Simulation summary

We ran PBEsol on HYSe₂ (R3m, no. 160) and found that its cell volume per atom is 23.5 Å³ per atom. When PtSbAs (P2₁3, no. 198) is calculated with r2SCAN, the cell volume per atom is 20.4 Å³ per atom. We ran r2SCAN on PbCmV2O8 (I-4m2) and found that its cell volume per atom is 14.2 Å³ per atom. We ran r2SCAN on Mg₁₈Zn₈FeO₂₇ (C2/m, no. 12) and found that its cell volume per atom is 9.4 Å³ per atom. We ran HSE06 on wurtzite CdSe and found that its cell volume per atom is 29.0 Å³ per atom. In experiments on it, the volume is 28.05 Å³/atom (diffraction). We ran PBEsol on ordered Mg₀.₇₅Zn₀.₂₅O (C2/m, no. 12) ((010) biaxial strain, ε = +0.8%) and found that its cell volume per atom is 9.6 Å³ per atom. We ran r2SCAN on Ba₈IrAu₂Zn (P2/m, no. 10) and found that its cell volume per atom is 48.0 Å³ per atom. When Ti₃N₂ (R3̄c, no. 167) is calculated with PBEsol, the cell volume per atom is 10.9 Å³ per atom.